DFT (r2SCAN) gives cubic thorium mercury carbide Th3HgC (Pm-3m, No. 221) an average QTAIM charge of Th of 1.32 e, an average QTAIM charge of Hg of -1.78 e and an average QTAIM charge of C of -2.20 e.
r2SCAN+U gives trigonal manganese indium molybdenum fluoride MnInMoF6 (P-31c, No. 163) a calculated minimum direct energy gap of 3.62 eV.
r2SCAN+U gives trigonal magnesium cobalt fluoride MgCoF6 (P-31c, No. 163) (remark: without LO-TO splitting) a top zone-centre optical mode of 701 cm⁻¹.
r2SCAN+rVV10 predicts that monoclinic rubidium dysprosium bismuth selenide Rb2DyBiSe4 (P2/m, No. 10) has a valence-band separation Ev1 − Ev2 of 0.28 eV.
PBE0 predicts that L12 ScRh3 has a unit-cell parameter a of 3.884 Å. In experiments on it, a = 3.903 Å (polycrystal).
LAK gives tetragonal ordered HfTa0.5Nb0.5C2 (I4/mmm, No. 139) a density of states within about 0.4 eV of the Fermi energy of 0.250 states/eV per atom.
DFT (r2SCAN) gives monoclinic ordered Mg0.5Hg0.5O (C2/c, No. 15) a principal component of the electric field gradient at the magnesium site of -1.25 ×10²¹ V/m², a (Vxx − Vyy)/Vzz at the Mg site of 0.98, a Mg NQCC (absolute value) of 6.01 MHz, a maximum magnesium nuclear quadrupole resonance (NQR) frequency of 1.60 MHz, a principal component of the electric field gradient at the oxygen site of 12.9 ×10²¹ V/m² and a (Vxx − Vyy)/Vzz at the O site of 0.05.
DFT (r2SCAN) predicts that rhombohedral Mg2BN2Br (R-3m, No. 166) has a net spin moment of 0.00 Bohr magnetons per atom.